Computed values

r²SCAN run on Ca4ScPd5 [P4/mmm] finished: absorption of a small sphere in water (400 to 700 nm) = 39 μm²/μm³, absorption of a small sphere in water (700 to 1350 nm) = 4.1 μm²/μm³
r²SCAN+rVV10 run on In(101)/tetragonal GeO2(100), coincidence cell 2 (remark: this method failed a lab check: work of separation) finished: work of separation = 0.562 J/m²
HSE06 run on BaFeO3 [Pm-3m] finished: volume = 12.2 Å³ per atom [measured: BaFeO3 (R3m): volume = 13.08 Å³/atom (293 K, diffraction)]
r²SCAN run on Y5CuAu4 [P4/mmm] finished: formation energy = -0.78 eV per atom